{"compound": "ZrLi2P2", "space_group": "P-3m1", "method": "r2SCAN", "energy above the ground-state hull [meV per atom]": 0.0, "crystal binding energy relative to isolated atoms [eV/atom]": 4.21, "density of states at the Fermi energy [per eV per atom]": 0.03, "band-structure Sommerfeld coefficient γ_band [mJ/(mol K²)]": 0.40, "density ρ [g/cc]": 3.25}
{"compound": "CuPd12Fe6", "space_group": "R-3", "method": "r2SCAN", "energy above the ground-state hull [meV per atom]": 47, "crystal binding energy relative to isolated atoms [eV/atom]": 4.38, "density of states at the Fermi energy [per eV per atom]": 0.61, "band-structure Sommerfeld coefficient γ_band [mJ/(mol K²)]": 27.2, "density ρ [g/cc]": 10.39}
{"compound": "Sn2Rh2Mg3", "space_group": "R-3m", "method": "r2SCAN", "energy above the ground-state hull [meV per atom]": 6, "crystal binding energy relative to isolated atoms [eV/atom]": 3.71, "density of states at the Fermi energy [per eV per atom]": 0.32, "band-structure Sommerfeld coefficient γ_band [mJ/(mol K²)]": 5.32, "density ρ [g/cc]": 6.62, "E_form (SOC) [eV/atom]": -0.487}
{"compound": "AlYb2Si2", "space_group": "P4/mbm", "measured": "Sommerfeld coefficient = 220 mJ/(mol K²) (below 8 K, from the heat capacity, on a single crystal, or 182 by another analysis of the same data)", "method": "r2SCAN", "energy above the ground-state hull [meV per atom]": 0.0, "crystal binding energy relative to isolated atoms [eV/atom]": 4.05, "density of states at the Fermi energy [per eV per atom]": 0.92, "band-structure Sommerfeld coefficient γ_band [mJ/(mol K²)]": 10.90, "density ρ [g/cc]": 7.15, "E_form (SOC) [eV/atom]": -0.677}
{"compound": "Zr4NiCu", "space_group": "Cmmm", "method": "r2SCAN", "energy above the ground-state hull [meV per atom]": 37, "crystal binding energy relative to isolated atoms [eV/atom]": 5.40, "density of states at the Fermi energy [per eV per atom]": 0.56, "band-structure Sommerfeld coefficient γ_band [mJ/(mol K²)]": 7.92, "density ρ [g/cc]": 7.13}
{"compound": "InNi2Ba", "space_group": "Pmma", "method": "r2SCAN", "energy above the ground-state hull [meV per atom]": 137, "crystal binding energy relative to isolated atoms [eV/atom]": 3.59, "density of states at the Fermi energy [per eV per atom]": 0.77, "band-structure Sommerfeld coefficient γ_band [mJ/(mol K²)]": 7.28, "density ρ [g/cc]": 6.96}
{"compound": "Y6ZnTe3S2", "space_group": "C2/m", "method": "r2SCAN+rVV10", "energy above the ground-state hull [meV per atom]": 20, "crystal binding energy relative to isolated atoms [eV/atom]": 5.09, "density of states at the Fermi energy [per eV per atom]": 0.36, "band-structure Sommerfeld coefficient γ_band [mJ/(mol K²)]": 10.2, "density ρ [g/cc]": 5.65, "E_form (SOC) [eV/atom]": -1.630}
{"compound": "AuCuCaSr", "space_group": "Amm2", "method": "r2SCAN", "energy above the ground-state hull [meV per atom]": 40, "crystal binding energy relative to isolated atoms [eV/atom]": 3.25, "density of states at the Fermi energy [per eV per atom]": 0.59, "band-structure Sommerfeld coefficient γ_band [mJ/(mol K²)]": 5.52, "density ρ [g/cc]": 6.04, "E_form (SOC) [eV/atom]": -0.462}
{"compound": "Fe12Cu2Al37", "space_group": "Cm", "method": "r2SCAN", "energy above the ground-state hull [meV per atom]": 5, "crystal binding energy relative to isolated atoms [eV/atom]": 4.08, "density of states at the Fermi energy [per eV per atom]": 0.29, "band-structure Sommerfeld coefficient γ_band [mJ/(mol K²)]": 34.7, "density ρ [g/cc]": 4.15}
{"compound": "Zr3Rh2PdZn2Al", "space_group": "Amm2", "method": "r2SCAN", "energy above the ground-state hull [meV per atom]": 6, "crystal binding energy relative to isolated atoms [eV/atom]": 5.04, "density of states at the Fermi energy [per eV per atom]": 0.74, "band-structure Sommerfeld coefficient γ_band [mJ/(mol K²)]": 15.66, "density ρ [g/cc]": 8.06}
{"compound": "InNbNi2", "space_group": "Fm-3m", "method": "r2SCAN", "energy above the ground-state hull [meV per atom]": 51, "crystal binding energy relative to isolated atoms [eV/atom]": 4.74, "density of states at the Fermi energy [per eV per atom]": 0.54, "band-structure Sommerfeld coefficient γ_band [mJ/(mol K²)]": 5.12, "density ρ [g/cc]": 9.33}
{"compound": "ZnNiZrMg", "space_group": "F-43m", "method": "r2SCAN", "energy above the ground-state hull [meV per atom]": 47, "crystal binding energy relative to isolated atoms [eV/atom]": 3.67, "density of states at the Fermi energy [per eV per atom]": 0.48, "band-structure Sommerfeld coefficient γ_band [mJ/(mol K²)]": 4.56, "density ρ [g/cc]": 6.20}
{"compound": "Sr2Sc2Sn2O", "space_group": "I4/mmm", "method": "r2SCAN", "energy above the ground-state hull [meV per atom]": 0.0, "crystal binding energy relative to isolated atoms [eV/atom]": 4.54, "density of states at the Fermi energy [per eV per atom]": 0.05, "band-structure Sommerfeld coefficient γ_band [mJ/(mol K²)]": 0.84, "density ρ [g/cc]": 4.87, "E_form (SOC) [eV/atom]": -1.536}
{"compound": "Pd4CuZn3", "space_group": "I4/mmm", "method": "r2SCAN", "energy above the ground-state hull [meV per atom]": 4, "crystal binding energy relative to isolated atoms [eV/atom]": 3.59, "density of states at the Fermi energy [per eV per atom]": 0.31, "band-structure Sommerfeld coefficient γ_band [mJ/(mol K²)]": 5.76, "density ρ [g/cc]": 10.38}
{"compound": "La3RhIn3Ge2", "space_group": "P-62m", "method": "r2SCAN", "energy above the ground-state hull [meV per atom]": 0.0, "crystal binding energy relative to isolated atoms [eV/atom]": 4.43, "density of states at the Fermi energy [per eV per atom]": 0.34, "band-structure Sommerfeld coefficient γ_band [mJ/(mol K²)]": 7.29, "density ρ [g/cc]": 7.56}
{"compound": "PtCu2Ag", "space_group": "Cmmm", "method": "r2SCAN", "energy above the ground-state hull [meV per atom]": 43, "crystal binding energy relative to isolated atoms [eV/atom]": 4.17, "density of states at the Fermi energy [per eV per atom]": 0.27, "band-structure Sommerfeld coefficient γ_band [mJ/(mol K²)]": 2.56, "density ρ [g/cc]": 12.95, "E_form (SOC) [eV/atom]": -0.073}